Simulation summary

Task: estimate the r2SCAN result for O5SeTa (No. 1) (remark: signs depend on the cell's orientation).
Answer: second-harmonic coefficient (d22) -3.77 pm/V, second-harmonic coefficient (d11) 1.86 pm/V, second-harmonic coefficient (d13) 1.70 pm/V, second-harmonic coefficient (d31) -1.57 pm/V, second-harmonic coefficient (d12) 1.56 pm/V and second-harmonic coefficient (d16) 1.42 pm/V

Task: estimate the r2SCAN result for Ge4PtRh (No. 15).
Answer: reflectance (450 nm) 53 %, reflectance (550 nm) 54 %, reflectance (633 nm) 52 % and reflectance (650 nm) 52 %

Task: estimate the rVV10 result for a two-dimensional (2D) nanosheet of At3Sb (No. 148) (1L nanosheet).
Answer: electron effective mass 0.21 m_e

Task: estimate the r2SCAN+U shifted to the HSE06 gap result for BaFe2O5Y (No. 51).
Answer: calculated onset above band gap 0.40 eV, onset of direct absorption at 10 per μm 3.25 eV, direct absorption at 589 nm 0.13 per μm and efficiency of an ideal solar cell 0.5 μm thick by direct absorption 7.9 %

Q: What does r2SCAN give for Ga3SiSr2Zn4 (No. 115)?
A: The permittivity at 633 nm (ε1) is -1.1 and the permittivity at 633 nm (ε2) is 13.

Task: estimate the PET-MAD-S 1.6 (machine-learned potential) result for BaPbTe2 (No. 160).
Answer: lowest optical phonon at the zone centre (negative if imaginary) 42.44 cm⁻¹, mean lattice thermal conductivity at 300 K 0.875 W/(m K), lattice thermal conductivity across the c axis at 300 K 0.847 W/(m K), lattice thermal conductivity along the c axis at 300 K 0.931 W/(m K) and mean lattice thermal conductivity at 300 K with a single isotope of each element 0.877 W/(m K)

Task: estimate the HSE06 result for AlScSi (No. 63).
Answer: lowest optical phonon at the zone centre (negative if imaginary) 166.1 cm⁻¹

Q: What does PET-MAD-S 1.6 (machine-learned potential) give for AlLiS2 (No. 166)?
A: The formation energy is -1.25 eV/atom.

Task: estimate the r2SCAN result for FeOSSr (No. 11).
Answer: electron mass (along b) 1.0 m_e, electron mass (at 2° from c) 1.2 m_e and electron mass (at 2° from the normal to the bc plane) 5.2 m_e

Task: estimate the v2-sregTM result for CoIrMo2Rh2Ta2 (No. 47) (1/1 superlattice).
Answer: density of states within about 0.4 eV of the Fermi level 0.812 states/eV per atom

Q: What does r2SCAN with HSE06 band edges give for a S-site vacancy (VS) in SSe2Zn3 (No. 9)?
A: The zero phonon line (electron capture at charge +1) is 1.76 eV, the relaxation energy (electron capture at charge +1) is 1.24 eV, the mean phonon energy (electron capture at charge +1) is 12 meV, the lower bound on the Huang Rhys factor (electron capture at charge +1) is 108.2 and the classical barrier to nonradiative capture (electron capture at charge +1) is 0.05 eV.

Q: What does r2SCAN give for the (100) surface of half-Heusler RuSbZr?
A: The work function is 3.60 eV.

Q: What does PBEsol give for Sc2SiTe (No. 160) (remark: without LO-TO splitting)?
A: The highest zone-center phonon is 315 cm-1.

Q: What does r2SCAN with HSE06 band edges give for Mn in an interstitial position (Mn_i) in 4H-CSi (No. 186) (at the allowed chemical potentials that minimize its formation energy) (remark: further charges may be stable)?
A: The formation energy with Fermi level at valence band top (charge +4) is 3.50 eV, the formation energy with Fermi level at valence band top (charge +3) is 2.84 eV, the formation energy with Fermi level at valence band top (charge +2) is 2.74 eV, the formation energy with Fermi level at valence band top (charge +1) is 3.73 eV, the formation energy with Fermi level at valence band top (charge 0) is 6.22 eV and the formation energy with Fermi level at valence band top (charge -1) is 8.82 eV.

Q: What does r2SCAN give for KO8P2Sb (No. 148)?
A: The shear modulus is 29.3 GPa, the Young's modulus is 65.8 GPa, the Poisson ratio is 0.12, the density is 3.47 g/cm³, the hydrostatic bulk modulus is 22.6 GPa and the universal anisotropy index is 2.8.

Q: What does r2SCAN give for Ba2Au5Ge2 (P4/mmm)?
A: The interband ε2 (0.5 eV) is 21, the interband ε2 (0.75 eV) is 11, the interband ε2 (1 eV) is 20, the interband ε2 (1.25 eV) is 15, the interband ε2 (1.5 eV) is 11 and the interband ε2 (2 eV) is 9.3.

In experiments on B2Ni3O6 (Pnnm), a = 4.459, b = 5.396, c = 8.297 Å (diffraction, on the paper's own axes).
Q: What does BLYP give for B2Ni3O6 (No. 58)?
A: The lattice constant a is 4.517 Å, the lattice constant b is 5.565 Å and the lattice constant c is 8.446 Å.

Task: estimate the r2SCAN result for a neutral Zn-site vacancy (VZn) in 4H-SZn (No. 186) (Wyckoff 2b, x = 1/3, y = 2/3, z = 0.25, under zinc-rich conditions).
Answer: unrelaxed formation energy 4.70 eV

Q: What does r2SCAN give for Ti3MoB4 (Pm)?
A: The formation energy is -0.88 eV/atom.

Q: What does PBEsol give for CdGeP2 chalcopyrite ((001)-plane biaxial strain: -0.5%)?
A: The lowest optical phonon at the zone centre (negative if imaginary) is 59.78 cm⁻¹.

Task: estimate the r2SCAN result for AgAuSr2 (No. 38).
Answer: absorption of a small sphere in water (400 to 700 nm) 38 μm²/μm³ and absorption of a small sphere in water (700 to 1350 nm) 8.2 μm²/μm³

Task: estimate the r2SCAN result for BeCu2GeSeS3 (Cm).
Answer: hole mass (harmonic mean over directions) 0.402 m_e, highest zone-centre vibration of the computed cell 537.1 cm⁻¹ and energy of mixing from BeCu2GeS4 and BeCu2GeSe4 in the I-42m structure 4.819 meV/atom

Task: estimate the r2SCAN result for MnNNi2Zn (No. 123) (remark: metallic, and in good metals electrons carry most of the heat).
Answer: bulk over shear modulus 2.41, longitudinal sound speed 6.09 km/s, transverse sound speed 3.14 km/s, mean sound speed 3.52 km/s, Debye temperature 472 K and minimum lattice thermal conductivity 1.4 W/(m K)

Task: estimate the r2SCAN result for Bi2O5Sn (No. 62).
Answer: energy above hull 87 meV/atom, cohesive energy 4.19 eV/atom, density 8.37 g/cm³ and formation energy with spin-orbit coupling -1.316 eV/atom